DFT results

Compound  Space group  System  Method  Remark  Result  experimental value
TiPrCsS4  P2_1/m, no. 11  -  r²SCAN+rVV10  -  mh* (∥ b) 0.55 mₑ; valence-band hole effective mass at an angle of 2° to a 2.7 mₑ; hole effective mass at 2° from the normal to the ab plane 11 mₑ  -
WO3  P2_1/c, no. 14  v_W^0 defect, at the W-rich extreme  DFT-r2SCAN  -  change in net magnetic moment 0.0 μ_B  -
NiSbO(PO4)2  Pnma  -  DFT-HSE06  -  computed minimum direct band gap 2.19 eV; computed electronic band gap Eg with SOC included 2.19 eV  -
U2ScRb3Se6  C2/m, no. 12  -  r²SCAN+rVV10  -  electric field gradient Vzz at Sc 0.106 ×10²¹ V/m²; Sc quadrupolar asymmetry parameter ηQ 0.95; Sc quadrupolar coupling magnitude 0.565 MHz; frequency of the uppermost Sc NQR line 0.109 MHz  -
ordered Mg0.75Hg0.25O  Pmmm, no. 47  -  DFT-HSE06  -  computed smallest direct gap 2.670 eV  -
Sc6Ge2SbSe3  C2/m, no. 12  -  DFT-r2SCAN  -  Sb quadrupolar coupling magnitude 10.5 MHz; frequency of the uppermost Sb NQR line 3.06 MHz  -
TiRuRhSb  I-4m2  121Sb Mössbauer spectrum  DFT-r2SCAN  -  Sb IS vs. InSb 3.39 mm/s; electric quadrupole interaction parameter eQV_zz for antimony -1.39 mm/s; electric field gradient Vzz at Sb 3.16 ×10²¹ V/m²; Sb quadrupolar asymmetry parameter ηQ 0.00  -
ordered Ba0.5Ca1.5Ag  C2/m, no. 12  -  DFT-r2SCAN  -  density of electronic states at εF 0.75 per eV per atom  -
C8H13N2O5P  Pc, no. 7  -  r²SCAN+rVV10  -  mean atoms-in-molecules (AIM) basin volume for C 8.7 Å3; mean atoms-in-molecules (AIM) basin volume for H 5.1 Å3; mean atoms-in-molecules (AIM) basin volume for P 3.5 Å3; mean atoms-in-molecules (AIM) basin volume for O 17.3 Å3; mean atoms-in-molecules (AIM) basin volume for N 11.5 Å3  -
CdZnO2  R3m  -  DFT-r2SCAN  -  valence-band separation Ev1 − Ev2 0.00 eV  -
CaSnO2H2Br2  P3m1, no. 156  -  DFT-r2SCAN  -  electric field gradient Vzz at Ca 3.55 ×10²¹ V/m²; Ca quadrupolar asymmetry parameter ηQ 0.00; Ca quadrupolar coupling magnitude 3.50 MHz; frequency of the uppermost Ca NQR line 0.751 MHz; electric field gradient Vzz at Sn 4.33 ×10²¹ V/m²; Sn quadrupolar asymmetry parameter ηQ 0.00  -
Cd2Mg4S3Se3  P3m1  -  DFT-r2SCAN  -  mean atomic volume 25.3 Å^3/atom  -
C16H16N2O  P2_1, no. 4  -  r²SCAN+rVV10  -  mean atomic volume 9.2 Å^3/atom  -
rhombohedral V2O3  -  -  DFT (LDA)  doubtful  mean atomic volume 9.1 Å^3/atom  volume = 9.91 Å³/atom (diffraction)
Ni5CoFeHf2  P-1, no. 2  -  DFT-PBEsol  -  enthalpy of formation -0.42 eV/atom  -
C19H13BrO3S  P-1, no. 2  Cl_O defect, 2i site, fractional coordinates 0.25, 0.84, 0.4, in equilibrium with the competing phases the host would decompose into  r²SCAN+rVV10 with HSE06 band edges  -  ΔEf(q = +1) with the Fermi energy at the VBM 1.25 eV; ΔEf(q = 0) with the Fermi energy at the VBM 1.78 eV; ΔEf(q = -1) with the Fermi energy at the VBM 3.32 eV  -
CuAl  P4/mmm  -  DFT-r2SCAN  -  hyperbolic spectral bandwidth Δ(ħω) 0.00 eV; absorptive part ε2 of the interband dielectric function averaged from 800 to 2500 nm 51  -
SnY6S5  C2/m, no. 12  -  DFT-r2SCAN  -  ωp 3.90 eV; root-mean-square Fermi velocity 6.11 ×10⁵ m/s; resistivity–mean free path product (ρλ) 20.6 ×10⁻¹⁶ Ω m²; plasma frequency along the direction where it is lowest 3.69 eV; maximum plasma energy ħω_p 4.23 eV; product of bulk resistivity and mean free path (ρ0λ) along the optimal axis 18.4 ×10⁻¹⁶ Ω m²  -
CuBiP2Se6  R-3, no. 148  -  r²SCAN + SOC  The undoped crystal's own electrons and holes change the coefficient by 10 μV/K or more up to 10¹⁸ per cm³ at 900 K, and the second set's often at heavier doping and lower temperature too. Those values hang on the gap, and on giving electrons and holes the same relaxation time. r2SCAN usually makes a gap too narrow  intrinsic Seebeck coefficient at 900 K with DOS scattering -620 μV/K  -
Zn11IrCa  C2/m, no. 12  -  DFT-r2SCAN  -  electric field gradient Vzz at Ca -2.07 ×10²¹ V/m²; Ca quadrupolar asymmetry parameter ηQ 0.18; Ca quadrupolar coupling magnitude 2.04 MHz; frequency of the uppermost Ca NQR line 0.435 MHz  -
LiF  I4/mmm  -  vdW-DF3-opt2  -  frequency of the lowest Γ-point optical mode (negative values denote imaginary frequencies) 174.4 cm^-1  -
Mg2CdSe3  Cc  Cr on Cd's site  the study of a defect in HSE06 (with r²SCAN+rVV10's lattice and size correction)  -  depth of the defect donor level from the conduction band edge (HSE06 hybrid functional) 2.17 eV; acceptor transition level of the defect above the valence band maximum (HSE06) 2.64 eV; deepest defect level from the nearest band edge (HSE06) 0.72 eV  -
Sr7CaMn4Ge8O4S24  Cm  -  DFT-r2SCAN  -  net magnetic moment μ 0.00 Bohr magnetons per atom  -
Ir2CaP2 (0001)  P3_221, no. 154  outermost layer P, subsurface CaIr, from the bulk band edges  DFT-HSE06  -  surface ionization energy 4.19 eV  -